orthorhombic MnCaO₃ in Pnma by GGA-PBEsol → mean linear thermal expansion at 300 K in the full quasi-harmonic approximation by PBEsol 9.2 10⁻⁶/K, share of the positive part of the expansion at 300 K that modes with a negative Grüneisen parameter cancel, by PBEsol 0.00 %; vs experiment: linear thermal expansion coefficient = 15.6 10⁻⁶/K (300 to 773 K, optical shadow method)